crystal & symmetry & case & theory & calculated E$_{g}$ [eV] & experimental value \\
\hline
Sr4Ti3Nb2O15 & R-3m & - & HSE06 & 3.12 & - \\
O & P4$_{2}$/mnm & pressurized to 4.5 GPa & ωB97X & 8.13 & - \\
Al2B3N5 & Imm2 & -1% biaxial strain in the (001) plane & TM & 2.89 & - \\
MgV$_{4}$O$_{10}$ & P-1 & - & GW (G₀W₀@r²SCAN) & 1.57 & - \\
Mn2AlB2 MAB phase & Cmmm & - & LAK & 0.00 & band gap 0 eV (metallic, no gap) \\
Be$_{2}$GeON$_{2}$ & P-4m2 & - & r²SCAN & 3.78 & - \\
Ca$_{2}$ZnSO$_{6}$ & R-3 & - & r²SCAN & 2.57 & - \\
La$_{2}$LuSe$_{3}$ & P-3m1 & - & r²SCAN+rVV10 & 0.00 & - \\